Computed values

- F6SnSr (space group #225): DFT-PBEsol mean atomic volume 20.9 Å³/atom
- rock-salt IRb (space group #225): r2SCAN+rVV10 (remark: without LO-TO splitting) highest-frequency Γ mode without LO–TO splitting 82 1/cm [experimental value: IRb (Fm-3m): highest zone-centre phonon 76 cm⁻¹ (film, far-infrared transmission)]
- MgZnO2 (space group Cmmm), +0.5% biaxial strain in the (001) plane: WC mean atomic volume 12.6 Å³/atom
- Cu2Ga2NiPdTi2 (space group #115): DFT-r2SCAN ⟨ε2^inter⟩ (800–2500 nm) 32
- MgMnMo2N4 (space group #13): DFT-r2SCAN K0 255 GPa
- TaMo3S4Se4 (space group Pm), sheet, 1 layer: r2SCAN+D3(BJ) cleaving energy 0.47 J m-2
- Au3CaSc2 (space group #123): DFT-r2SCAN G-modulus 33 GPa, Young's modulus E 87 GPa
- Ba3In2O5Te (space group #123): DFT-r2SCAN basal-plane hole effective mass 0.54 mₑ